DFT results

Q: What does DFT (PBE) give for orthorhombic perovskite lanthanum chromium oxide?
A: The largest site-resolved magnetic moment is 2.23 Bohr magnetons, the μ0M is 0.00 T and the E(lowest non-FM order) − E(FM) is -97 meV per magnetic atom.
Experiment gives it an ordered moment of 2.8 μB (powder, for Cr, neutron diffraction).

Q: What does vdW-DF-cx give for alpha-tin(II) selenide?
A: The ρ_calc is 6.26 g/cc and the E_hull (compound itself excluded from the hull) is -88 meV per atom.
Experiment gives it a density of 6.17 g/cm³ (273 K).

Task: estimate the r2SCAN+rVV10 result for PdP₈ (space group C2/m).
Answer: calculated band gap 0.11 eV

Task: estimate the hybrid DFT (HSE06) result for Hf7Ge3O20 (space group I41/a).
Answer: ρ_calc 9.19 g/cc and E_hull (compound itself excluded from the hull) 20 meV per atom